CaCoC$_2$ (space group No. 38) | r²SCAN | resistivity times mean free path along worst axis 950 ×10⁻¹⁶ Ω m²
Ag$_2$RuO$_4$ (space group No. 12) | r²SCAN | elastic constant (C46) -6.0 GPa
Co$_5$FeS$_8$ (space group No. 216) | r2SCAN+U and HSE06 | elastic constant (C11) 167 GPa | elastic constant (C12) 78.5 GPa | elastic constant (C44) 64.2 GPa
HfSSe (space group P-3m1) | rVV10 | lowest optical phonon at the zone centre (negative if imaginary) 21.81 cm⁻¹
mullite-type Bi$_2$Ga$_4$O$_9$ | r²SCAN | shear modulus 57.4 GPa | Young's modulus 145 GPa | Poisson ratio 0.27 | density 7.14 g/cm³ | hydrostatic bulk modulus 103 GPa | universal anisotropy index 0.43; vs measured: bulk modulus = 102 GPa (synchrotron powder XRD in diamond anvil cell)
Hf3NbC2Si2 (space group P3m1), +1.5% uniaxial strain along [1-100] | optB86b-vdW | density of states within about 0.2 eV of the Fermi level 0.454 states/eV per atom
ZrVFe (space group No. 38) | r²SCAN | magnetisation 0.18 T | spin polarisation at Fermi level 30 %
Li$_4$Ag$_4$Al (space group No. 139) | r²SCAN | absorption of a small sphere in water (400 to 700 nm) 26 μm²/μm³ | absorption of a small sphere in water (700 to 1350 nm) 2.7 μm²/μm³
NbI$_2$Cl$_2$ (space group No. 71) | r2SCAN+rVV10 | lattice thermal conductivity in its best direction at 300 K by the Boltzmann equation in r2SCAN 4.22 W/(m K)
NaGeTaO5 (space group C2/c) | r²SCAN | quadrupole coupling size (Ge) 9.05 MHz | highest NQR line (Ge) 1.43 MHz | field gradient Vzz (Ta) -19.3 ×10²¹ V/m² | field gradient's asymmetry (Ta) 0.60 | quadrupole coupling size (Ta) 1480 MHz | highest NQR line (Ta) 305 MHz
amorphous In56Sn20Mg19Si5 oxide | r2SCAN+rVV10 (remark: a learned potential made the glass; this method failed its lab check; its conductivities tend to be low) | Allen-Feldman thermal conductivity at 300 K 0.771 W/(m K) | thermal diffusivity at 300 K 0.310 mm²/s
KZn(BH4)Cl2 (space group P21/m) | r2SCAN + SOC | valence spin splitting 0.00 meV | valence spin splitting coefficient α 0.00 eV Å | conduction spin splitting 0.00 meV | conduction spin splitting coefficient α 0.00 eV Å